Computed values

Crystal, Symmetry, System, Theory, Remark, Result, experimental value
Sc4CuGaO, Cmcm, -, r²SCAN, -, CIELAB lightness L* 78; color coordinate a* 0.00; CIELAB b* 3; C* 3, -
La2MgZn4Al3, P-4m2, -, r²SCAN, -, bulk modulus B0 70 GPa, -
Mo2SSe2Te, P3m1, in the unit cell of Hf2SSe2Te, rVV10, -, lowest optical phonon frequency at Γ (imaginary shown as negative) 11.79 cm^-1, -
(CH6N3)(BF4), R3m, -, r2SCAN+rVV10, -, vibrational Helmholtz free energy at 50 K 193 meV atom⁻¹; vibrational Helmholtz free energy at 100 K 191 meV atom⁻¹; vibrational Helmholtz free energy at 200 K 183 meV atom⁻¹; vibrational Helmholtz free energy at 298 K 171 meV atom⁻¹; vibrational Helmholtz free energy at 600 K 110 meV atom⁻¹; vibrational Helmholtz free energy at 1000 K -12 meV atom⁻¹, -
Cr0.75Fe0.25B4, Pnnm, random alloy, r²SCAN, -, heat of formation -0.23 eV per atom, -
In2BiSb(110) slab, P2/m, -, r2SCAN+rVV10, -, E_surf 0.47 J/m², -
Fm-3m Co2MnSn(100) deposited on R-3m KHoS2(10-14), -, -, r2SCAN+rVV10, -, shortest distance across the interface 2.34 Å; interfacial dipole energy 1.38 eV, -
Sc5Te(001) slab, P4/mmm, -, r²SCAN, -, work function Φ 3.81 eV, -
C14H10O5, P-1, -, r2SCAN+rVV10, -, electron eff. mass (7° off the (100) normal) 1.7 m_0; effective mass of electrons at an angle of 8° to the crystallographic b axis 11 m_0; electron effective mass me* at 8° from the (001) normal 39 m_0, -
MnSb4SeS6, C2/m, -, r2SCAN+rVV10, -, modulus of rigidity 19.3 GPa; E-modulus 48.3 GPa; Poisson ratio (ν) 0.25; crystallographic density Dx 4.66 g/cc; B 28.5 GPa; universal anisotropy 2.3, -
Y2WO6, P2/c, Ca on Y's site, "r2SCAN, against HSE06's band edges", -, "donor ionization energy ΔED from the conduction band edge 3.84 eV; ionization energy of the deepest defect level, measured from the nearer band edge 1.16 eV; Ca acceptor level above the valence band maximum 1.16 eV", -
CrMnCoGe, F-43m, -, r²SCAN, -, mean atomic volume 12.7 Å^3/atom, -
ScInAl2O6, P-3m1, -, DD-RSH-CAM, -, "theoretical direct gap Eg,dir 6.264 eV", -
IrSbTe, P213, (210) surface, r2SCAN+rVV10, may be polar, E_surf 1.60 J/m², -
Na3Al(HPO4)(PO4)(OH), C2/m, -, r²SCAN, -, 1D u_rms(Na) at 298 K 0.156 Å; 1D u_rms(Al) at 298 K 0.074 Å; 1D u_rms(H) at 298 K 0.156 Å; 1D u_rms(P) at 298 K 0.077 Å; 1D u_rms(O) at 298 K 0.100 Å, -
GaRuO4, P2_1/c, -, r²SCAN, without LO-TO splitting, maximum zone-center phonon frequency (no LO-TO splitting) 780 cm^-1, -
Y4AgBiS8, R3m, -, r2SCAN shifted to the HSE06 gap + spin-orbit coupling, -, static refractive index n(0) 2.50; high-frequency dielectric constant 6.26; refractive index at 589 nm 2.73; Δn(λ → ∞) 0.023; Δn at 589 nm 0.038; lowest photon energy with direct absorption coefficient α_dir ≥ 1 μm⁻¹ 2.64 eV, -
Ag2MgSnS4, I-4, -, r²SCAN, -, largest longitudinal component of the piezoelectric stress tensor in any direction 0.37 C/m²; longitudinal d_max 9.0 pC/N; highest shear-mode piezoelectric charge coefficient 17.9 pC/N; absolute hydrostatic piezoelectric constant dh 0.0 pC/N; maximum longitudinal piezoelectric voltage coefficient g33* 113 mV m/N; max. thickness-mode k² 2.1 %, -
InGeSbO6, P42nm, -, r²SCAN, -, electron band mass 0.23 m_0, -
Co2ZnGe, Cmmm, -, r²SCAN, -, mean atomic volume 11.5 Å^3/atom, -
TlV2S4, Imm2, -, r²SCAN, -, electric field gradient Vzz at Tl -9.71 ×10²¹ V/m²; Tl-site field-gradient asymmetry parameter 0.47; electric field gradient Vzz at V 5.05 ×10²¹ V/m²; V-site field-gradient asymmetry parameter 0.96; absolute value of the nuclear quadrupole coupling constant of vanadium 6.35 MHz; highest nuclear quadrupole resonance frequency of vanadium 1.23 MHz, -
paramontroseite VO2, Pnma, -, r2SCAN+U, -, mean atomic volume 10.7 Å^3/atom, volume = 11.21 Å³/atom (diffraction)
4H-SiC, P6_3mc, "Pb-on-C substitution, 2b site (1/3, 2/3, 0.44), under the growth conditions most favorable for the defect", r2SCAN with HSE06 band edges, -, energy of formation for net charge +4 with the electron chemical potential at the VBM 6.82 eV; energy of formation for net charge +3 with the electron chemical potential at the VBM 6.75 eV; energy of formation for net charge +2 with the electron chemical potential at the VBM 7.20 eV; energy of formation for net charge +1 with the electron chemical potential at the VBM 7.96 eV; energy of formation for net charge 0 with the electron chemical potential at the VBM 9.24 eV; energy of formation for net charge -1 with the electron chemical potential at the VBM 12.70 eV, -
wurtzite-stannite Cu2CdSiS4, -, -, optB88-vdW, -, heat of formation -0.57 eV per atom, -
β-MnO2, P4_2/mnm, at T = 300 K, r2SCAN+U, -, median free path ℓ of the phonons that carry heat 74 nm; median vg of heat-carrying phonons 4.9 km s⁻¹; median phonon lifetime (heat-carrying modes) 14 ps, -
K2RuONI5, Pnma, -, r2SCAN+rVV10 shifted to the HSE06 gap, -, static refractive index n(0) 2.20; high-frequency dielectric constant 4.84; refractive index at 589 nm 2.43; Δn(λ → ∞) 0.094; Δn at 589 nm 0.155; lowest photon energy with direct absorption coefficient α_dir ≥ 1 μm⁻¹ 2.46 eV, -
LiMg4Os2H13, P6_3/mmc, Zn-on-Li substitution, r2SCAN with HSE06 band edges, -, (-/+) level relative to the valence band maximum 3.51 eV; (-/+) level's depth below the conduction band minimum 1.08 eV, -
InAsSe3, C2/m, "Mg-on-In substitution, growth conditions giving the lowest defect formation energy", r2SCAN+rVV10 with HSE06 band edges, further charges may be stable, energy of formation for net charge +1 with the electron chemical potential at the VBM 1.64 eV; energy of formation for net charge 0 with the electron chemical potential at the VBM 0.70 eV; energy of formation for net charge -1 with the electron chemical potential at the VBM 0.99 eV, -
"interface of β-Al0.75In0.25GaO3 with β-Ga2O3, pseudomorphic on β-Al1.25Ga0.75O3(010)", -, -, a dielectric-dependent hybrid + spin-orbit coupling, this method failed a lab check: barrier for holes, valence band offset ΔEv (positive if lower in the second layer) 0.092 eV, -
CoCrF5, Immm, -, r2SCAN+U, -, electric field gradient Vzz at Co 9.93 ×10²¹ V/m²; Co-site field-gradient asymmetry parameter 0.37; absolute value of the nuclear quadrupole coupling constant of cobalt 101 MHz; highest nuclear quadrupole resonance frequency of cobalt 21.3 MHz; electric field gradient Vzz at Cr 0.63 ×10²¹ V/m²; Cr-site field-gradient asymmetry parameter 0.82, -
LaSb3O9, Cmcm, "La self-interstitial, growth conditions giving the lowest defect formation energy", r2SCAN with HSE06 band edges, further charges may be stable, energy of formation for net charge +3 with the electron chemical potential at the VBM -5.07 eV, -
P6_3/mmc Zr(0001) deposited on P2_1/c La2Si2O7(011), -, -, r2SCAN+rVV10, -, shortest distance across the interface 2.13 Å; interfacial dipole energy 3.67 eV, -